Within r²SCAN, body-centered tetragonal indium metal is found to have an In 5s electron count per atom (filled states) of 1.3, a band center ε_5s − E$_F$ of occupied In states of -4.48 eV, an In 5p electron count per atom (filled states) of 1.7 and a band center ε_5p − E$_F$ of occupied In states of -3.64 eV.
Within AM05, Sn$_3$In$_3$Ni$_2$Sr$_2$ [#5] (remark: doubtful: it includes the strain energy of another functional's geometry) is found to have an E$_f$ of -0.4 eV per atom.
Within r²SCAN, CdMgS$_2$ [#1] is found to have a DOS effective mass m$_d$* of the conduction band of 0.23 mₑ, an effective density of states in the conduction band at 300 K of 2.8e+18 cm^-3, a CB1–CB2 separation of 1.49 eV, a m$_h$* of 1.3 mₑ, a DOS effective mass m*$_{DOS}$ (holes) of 4.1 mₑ and an effective density of states in the valence band at 300 K of 2.1e+20 cm^-3.
Within r²SCAN, RuCaSi$_2$ [#11] is found to have a nearest-neighbour Ru–Si distance of 2.34 angstrom and a nearest-neighbour Ca–Si distance of 3.02 angstrom.
Within r2SCAN+rVV10, SnGaZnSb$_3$ [#44] is found to have a modulus of rigidity of 28 GPa and an E of 71 GPa.
Within HSE06 + spin-orbit coupling, SnPdS [#29] is found to have a number density of carriers of each sign without doping at 300 K of 2.1e+16 cm^-3, a number density of carriers of each sign without doping at 600 K of 2.4e+18 cm^-3 and a number density of carriers of each sign without doping at 900 K of 1.6e+19 cm^-3.
Y$_3$CaSr$_3$Se$_8$ [#166] was studied in r2SCAN+rVV10, where its C$_{11}$ equals 102 GPa, its C$_{12}$ equals 28.0 GPa, its C$_{13}$ equals 37.1 GPa, its C$_{33}$ equals 85.9 GPa, its C$_{44}$ equals 43.8 GPa and its C$_{14}$ equals -16.0 GPa.
Ag$_3$BaSb$_2$ [#12] was studied in r2SCAN+rVV10, where its cell volume per atom equals 26 Å³ per atom.
Within r2SCAN+U, MnAmTeO6 [C2/c] is found to have an E above hull of 0.0 meV atom⁻¹, a theoretical density of 7.31 g cm⁻³ and a formation energy with SOC of -2.105 eV per atom.
Y$_5$Ge$_6$ [#65] was studied in r²SCAN, where its density of states N(E) averaged over approximately E$_F$ ± 0.4 eV equals 0.414 states/eV per atom.
Within HSE06 + spin-orbit coupling, rhodium diantimonide [#14] is found to have a Seebeck coefficient S (undoped, DOS scattering, 300 K) of 26 μV K⁻¹, a Seebeck coefficient S (undoped, DOS scattering, 600 K) of 59 μV K⁻¹ and a Seebeck coefficient S (undoped, DOS scattering, 900 K) of 60 μV K⁻¹.
the PtLaGe$_2$(001) surface [#63] (film 11.0 angstroms in thickness) was studied in rev-vdW-DF2, where its density of states N(E) averaged over approximately E$_F$ ± 0.2 eV equals 0.549 states/eV per atom.
In2Ga5PSb6 [R3m] (+3.6% uniaxial strain along [0001]) was studied in r²SCAN, where its a equals 4.329 angstrom, its c-axis length equals 77.70 angstrom, its theoretical density equals 5.293 g cm⁻³, its nearest-neighbor distance averaged over all atoms equals 2.653 angstrom, its shortest In–X distance (X in the first shell) equals 2.771 angstrom and its longest In bond length in the first coordination shell equals 2.887 angstrom.
Zr2Mn3Ga [R-3m] was studied in r²SCAN, where its Ga 4p electron count per atom (filled states) equals 2.8 and its band center ε_4p − E$_F$ of occupied Ga states equals -2.95 eV.
a TiSi2-type RuAl$_2$ (101)/tetragonal Ca$_3$BN$_3$ (110) heterostructure was studied in r2SCAN+rVV10 with HSE06 band edges, where its E$_v$(RuAl$_2$) - E$_v$(Ca$_3$BN$_3$) equals 1.27 eV and its E$_c$(RuAl$_2$) - E$_c$(Ca$_3$BN$_3$) equals 0.57 eV.
La$_3$CO$_2$ [#70] was studied in r²SCAN, where its carbon electric field gradient (V$_{zz}$) equals 0.10 ×10²¹ V/m² and its C quadrupolar asymmetry parameter η$_Q$ equals 0.33.
Within SevenNet-l3i5 (machine-learned potential), a neutral Mg vacancy (site 1 of 2) in Mg2CdZnO4 [P4/mmm] (32-atom cell, from the pure elements) is found to have an E$_{form}$ of 6.5 eV.
KGdMgS3 [P21/m] was studied in r2SCAN+rVV10, where its m$_e$* along a equals 1.4 mₑ, its effective mass of electrons along the crystallographic b axis equals 2.0 mₑ and its effective electron mass along c* equals 12 mₑ.
Within r2SCAN+rVV10, NiAl (110) on polar orthorhombic hafnia-structured HfO$_2$ (100) is found to have an interfacial distance of 1.80 angstrom.
FeTa$_2$ [#140] (partner: MgO(001)) was studied in r²SCAN, where its W$_{ad}$ on MgO(001) (r2SCAN) equals 1.54 J m-2 and its wetting ratio on MgO(001) (r2SCAN) equals 0.27.
Within GGA-PBEsol, ferroelectric perovskite cadmium metatitanate [#33] is found to have an a of 5.418 angstrom, a unit-cell edge length b of 5.291 angstrom, a c-axis length of 7.650 angstrom, a theoretical density of 6.309 g cm⁻³, a nearest-neighbor distance averaged over all atoms of 1.969 angstrom and a shortest Ti–X distance (X in the first shell) of 1.889 angstrom. When CdTiO3 (Pna21) is measured, a = 5.417, b = 5.348, c = 7.615 Å (diffraction, on the paper's own axes). When CdTiO3 (orthorhombic, Pnma) is measured, the density is 6.5 g/cm³ (298 K).
Within r²SCAN, Ni$_6$Sb$_2$P [#189] is found to have an electronic density of states at the Fermi level N(E$_F$) of 0.67 per eV per atom.
Within PET-MAD-S 1.6 (machine-learned potential), Sn$_2$In$_2$Ag$_3$ [#12] is found to have a Voigt–Reuss–Hill shear modulus of 11.51 GPa, a polycrystalline Young's modulus (Hill) of 32.36 GPa, a ν (Hill average) of 0.406, a longitudinal acoustic velocity (polycrystalline average) of 2.987 km/s, an aggregate shear-wave velocity V$_S$ of 1.190 km/s and a Debye temperature (elastic) of 141.0 K.
HfVBr6 [P-31m] was studied in r2SCAN+U+rVV10, where its nearest-neighbour Hf–Br distance equals 2.61 angstrom and its nearest-neighbour V–Br distance equals 2.63 angstrom.